## CoMn<sub>3</sub>Si (space group P2<sub>1</sub>3)
r²SCAN results
net magnetic moment μ: 0.68 μB/atom

## Hg<sub>6</sub>BaNa (space group P-6m2)
r²SCAN results
net magnetic moment μ: 0.00 μB/atom

## Co(H<sub>2</sub>PO<sub>2</sub>)Cl·H<sub>2</sub>O (space group Pbca)
r²SCAN+U+rVV10 results
net magnetic moment μ: 0.00 μB/atom

## HfLiCsTe<sub>3</sub> (space group Cmcm)
r²SCAN+rVV10 results
net magnetic moment μ: 0.00 μB/atom

## CrGaTl<sub>2</sub>Cl<sub>6</sub> (space group P-1)
r²SCAN+U+rVV10 results
net magnetic moment μ: 0.00 μB/atom

## Fe<sub>5</sub>As (space group Cmmm)
r²SCAN results
net magnetic moment μ: 2.23 μB/atom

## potassium monoferrite (space group Pbca)
optB86b-vdW results
remark: in its own antiferromagnetic order
net magnetic moment μ: 0.00 μB/atom

## MoSe (space group P2<sub>1</sub>/m)
r²SCAN+rVV10 results
net magnetic moment μ: 0.00 μB/atom

## Ti3Fe4Si4 (space group Immm)
r²SCAN results
net magnetic moment μ: 0.00 μB/atom

## VCsAsPS<sub>7</sub> (space group P1)
r²SCAN results
net magnetic moment μ: 0.18 μB/atom

## Co<sub>6</sub>BaAs<sub>2</sub> (space group P4/mmm)
HSE06 results
net magnetic moment μ: 1.22 μB/atom

## Y7Mn8SbTe8O48 (space group P-1)
r²SCAN+U results
remark: the magnetic order is undecided
net magnetic moment μ: 0.00 μB/atom

## LaMgCo (space group Cmcm)
r²SCAN results
net magnetic moment μ: 0.00 μB/atom

## GaCo<sub>4</sub>Sr<sub>2</sub>Si<sub>3</sub> (space group P4mm)
r²SCAN results
net magnetic moment μ: 0.00 μB/atom

## WCoPt14 (space group P4/mmm)
r²SCAN results
net magnetic moment μ: 0.00 μB/atom

## CoRuAlGe (space group F-43m)
r²SCAN results
net magnetic moment μ: 0.00 μB/atom

## CaCrO<sub>5</sub>As (space group C2/c)
r²SCAN+U results
net magnetic moment μ: 0.00 μB/atom

## PaSc<sub>3</sub>Cs<sub>4</sub>Se<sub>8</sub> (space group R-3m)
r²SCAN+rVV10 results
net magnetic moment μ: 0.00 μB/atom

## CaRuF5 (space group P21/c)
r²SCAN results
net magnetic moment μ: 0.00 μB/atom

## strontium hafnium oxide (space group R-3)
HSE06 results
net magnetic moment μ: 0.00 μB/atom

## Rh<sub>2</sub>CoSc<sub>4</sub> (space group R-3m)
r²SCAN results
net magnetic moment μ: 0.00 μB/atom

## GaFe<sub>3</sub> (space group Immm), under uniaxial strain of +1% in the [010] direction
TM results
net magnetic moment μ: 1.78 μB/atom

## ilmenite-type manganese metagermanate (space group R-3), -1.5% biaxial strain parallel to (0001), zero out-of-plane strain
PBEsol results
net magnetic moment μ: 0.00 μB/atom

## Mn(SO2)2(AsF6)2 (space group Fdd2)
r²SCAN+U results
net magnetic moment μ: 0.00 μB/atom

## inverse Heusler CoFe<sub>2</sub>Si (space group F-43m)
r²SCAN results
net magnetic moment μ: 1.31 μB/atom
lab value: saturation moment per atom = 1.22 μB (polycrystal, 5 K, SQUID magnetometry at 5 T)

## CuNa<sub>2</sub>O<sub>2</sub> (space group Immm)
r²SCAN results
net magnetic moment μ: 0.00 μB/atom

## UY<sub>2</sub>Li<sub>3</sub>Se<sub>6</sub> (space group C2/m)
r²SCAN results
net magnetic moment μ: 0.25 μB/atom

## Zn<sub>5</sub>Co<sub>4</sub>Fe (space group P4/mmm)
r²SCAN results
net magnetic moment μ: 0.90 μB/atom

## ZnCoMg (space group Imma)
r²SCAN results
net magnetic moment μ: 0.00 μB/atom

## NaCu6InO8 (space group Pm-3)
r²SCAN results
net magnetic moment μ: 0.00 μB/atom

## W<sub>2</sub>YGdSi<sub>2</sub>C (space group Cm)
r²SCAN results
net magnetic moment μ: 0.00 μB/atom

## Na<sub>3</sub>Cu(NO<sub>3</sub>)(P<sub>2</sub>O<sub>7</sub>)·3H<sub>2</sub>O (space group P2<sub>1</sub>/m)
r²SCAN+U results
net magnetic moment μ: 0.00 μB/atom